orthorhombic niobium pentoxide [Pmmn, No. 59], without spin polarization by r²SCAN+rVV10 -> cell volume per atom 14 A^3/atom; vs measured: Nb2O5 (C2/c): volume 11.91 Å³/atom (diffraction)
monoclinic NaBa2LuO6 [C2, No. 5] by r2SCAN -> net magnetization 0.0 μB/atom